Calculated properties

[DFT (r2SCAN)] Ba₂Pt₃IrO₁₂ (No. 12): average net Bader charge per Ba atom = 1.71 e, average net Bader charge per Pt atom = 1.82 e, average net Bader charge per Ir atom = 2.22 e, average net Bader charge per O atom = -0.92 e
[r2SCAN+D3(BJ)] Ca₃GeO (No. 74), +0.75% equibiaxial strain in (001): E(ε) − E(0) = 1.082 meV per atom, average in-plane normal stress (+ tensile, − compressive) = 1.112 GPa
[DFT (r2SCAN)] LaZnBiO (No. 129): average volume per atom = 22.3 A^3/atom
[r2SCAN+rVV10] CsLiUTe₃ (No. 63): VB effective density of states at 300 K = 1.8e+19 cm^-3, energy separation to the next valence band of the same spin = 0.05 eV, energy offset to the valence-band maximum of the other spin channel = 0.65 eV
[HSE06+D3] RuO2 (Pa-3): calculated band-gap energy = 0.88 eV [experiment: RuO2 (P42/mnm): band gap = 0 eV (a metal, no gap)]
[r2SCAN+D3(BJ)] BiSbSeTe₂ (No. 10), -0.75% strain applied along the [010] axis: longest Bi bond length in the first coordination shell = 3.054 Å, avg. transverse strain ε_T = 0.241 %
[r2SCAN with spin–orbit coupling] AsTeSe (No. 12) (remark: The undoped crystal's own electrons and holes change the coefficient by 10 μV/K or more up to 10¹⁹ per cm³ at 600 K and up to 10¹⁹ at 900 K, and the second set's often at heavier doping and lower temperature too. Those values hang on the gap, and on giving electrons and holes the same relaxation time. r2SCAN usually makes a gap too narrow. HSE06 gives these bands a gap of 0.43 eV): σ/τ (undoped, best-conducting axis, 300 K) = 0.031 ×10¹⁸ per Ω m s, σ/τ (undoped, best-conducting axis, 600 K) = 0.63 ×10¹⁸ per Ω m s, σ/τ (undoped, best-conducting axis, 900 K) = 3.1 ×10¹⁸ per Ω m s, electrical conductivity divided by relaxation time (undoped, second-best conducting axis, 300 K) = 0.018 ×10¹⁸ per Ω m s, electrical conductivity divided by relaxation time (undoped, second-best conducting axis, 600 K) = 0.46 ×10¹⁸ per Ω m s, electrical conductivity divided by relaxation time (undoped, second-best conducting axis, 900 K) = 2.3 ×10¹⁸ per Ω m s
[r2SCAN+rVV10] CaF₂(110) [Fm3̄m]/Mo(110) [Im3̄m] (remark: an idealized interface; this method failed its lab check): inverse interface capacitance 1/C_i (ions relaxed) = -2.3 m²/F, EOT increase with ions allowed to relax = -0.8 Å